Calculated properties

Within DFT-r2SCAN, the (0001) face of ScZrNi4Al2 intermetallic (space group #187) (terminated by Ni over Al) is found to have a workfunction of 4.34 eV.
Ba3Co10O17 (barium cobalt oxide) (space group #166) was studied in DFT-HSE06, where its maximum magnitude of the atomic-sphere moment μ(Co) equals 2.59 Bohr magnetons and its maximum magnitude of the atomic-sphere moment μ(O) equals 0.13 Bohr magnetons.
When Sr3BiN (Pm-3m) is measured, the optical gap is 0.89 eV (at an unstated temperature, by diffuse reflectance, on a powder). Within DFT-HSE06, Sr3BiN (space group P63/mmc) is found to have a calculated lowest direct bandgap of 1.08 eV.
Ti3Ni4Ga intermetallic (space group #123) was studied in DFT-r2SCAN, where its ħω_p equals 3.95 eV, its RMS Fermi velocity equals 2.83 ×10⁵ m/s, its figure of merit ρ_0λ equals 9.42 ×10⁻¹⁶ Ω m², its plasma frequency along the direction where it is lowest equals 3.65 eV, its highest plasma frequency ω_p in any direction equals 4.50 eV and its ρ × λ (best axis) equals 7.39 ×10⁻¹⁶ Ω m².
InTe5 (space group Cm) was studied in r2SCAN+rVV10, where its Fermi-level DOS projected onto In 5s orbitals (per eV per In atom) equals 0.051, its Fermi-level DOS projected onto In 5p orbitals (per eV per In atom) equals 0.11, its Fermi-level DOS projected onto Te 5s orbitals (per eV per Te atom) equals 0.032 and its Fermi-level DOS projected onto Te 5p orbitals (per eV per Te atom) equals 0.66.
Within DFT-r2SCAN, Cr5Ga (space group Cmmm) is found to have an average 400–700 nm optical absorption per particle volume for a small spherical nanoparticle in water of 9.0 μm² per μm³.
CuZnAuF6 (copper zinc gold fluoride) (space group #15) was studied in DFT-r2SCAN, where its formation energy relative to the convex hull equals 81 meV/atom, its E_coh equals 3.31 eV atom⁻¹, its volumetric mass density equals 6.13 g/cc and its E_form (SOC) equals -1.751 eV atom⁻¹.
Within DFT-r2SCAN, Zr4Co3Si (zirconium cobalt silicide) (space group #6) is found to have a magnetic Curie temperature of 153 K, a mean-field ordering temperature of 217 K and a magnon energy bandwidth of 179 meV.
Within r2SCAN+U, CaCoO2 (calcium cobalt oxide) (space group #186) is found to have a ΔE_f of -2.17 eV atom⁻¹.
NiPdZnGa (space group F-43m) was studied in DFT-r2SCAN, where its ħω_p equals 7.37 eV, its RMS Fermi velocity equals 7.89 ×10⁵ m/s and its figure of merit ρ_0λ equals 7.30 ×10⁻¹⁶ Ω m².
Within r2SCAN+rVV10, P63/mmc Pt2B(0001) on F-43m CdSe(110) (remark: this method failed a lab check: work of separation) is found to have a separation work of 1.44 J m⁻².
Fe3B (iron boride) (space group #62) (+2% biaxial strain in the (010) plane) was studied in HISS, where its average DOS within approximately ±0.4 eV of the Fermi level equals 0.230 states/eV per atom, its spin polarisation in the vicinity of the Fermi level equals -13.02 % and its maximum local spin moment equals 3.026 Bohr magnetons.